Crystal, Space group, Theory, Bulk modulus [GPa], experiment
MnFe2Pb3, Cmmm, PET-OMat-S (machine-learned potential), 48, -
NdCrS3, Pnma, r²SCAN, 94, -
Cs2Rb2OAt2, I4/mmm, HSE06, 10, -
Co2MnGa, P4/mmm, r²SCAN, 186, -
dicobalt trioxide, Ia-3, r²SCAN, 261, -
CuIrO2, R-3m, r2SCAN+U, 192, -
Zr2Ru5AlSi2, P4/mbm, r²SCAN, 215, -
C7H9NO, Pc, r2SCAN+rVV10, 13, -
Sr4Au3Zn, Pmm2, r²SCAN, 38, -
BaCeS3, Pnma, r2SCAN+rVV10, 60, -
rock-salt lanthanum monotelluride, -, r²SCAN, 58, bulk modulus = 60.6 GPa
Ta5VPt2, P-4m2, r²SCAN, 234, -
BaAuScS3, P2_1/m, r²SCAN, 58, -
Mn7PdN2, P4/mmm, r²SCAN, 134, -
Ir3Te2Se6, R-3, r²SCAN, 85, -
Ba4Mn2TiSbO11, I41md, r²SCAN, 125, -
Ba2Pd(PO4)2, C2/m, r²SCAN, 66, -
GdPd2Si, Pnma, r²SCAN, 132, -
TiAuAl, F-43m, r²SCAN, 131, -
Ca3CuZn3, C2/m, r²SCAN, 42, -
GeSi, P-3m1, r²SCAN, 84, -
ScNiGa4, Cmcm, r²SCAN, 105, -
Ti3CP, Cmcm, r²SCAN, 185, -
Ca4AgZn3, Pmm2, r²SCAN, 36, -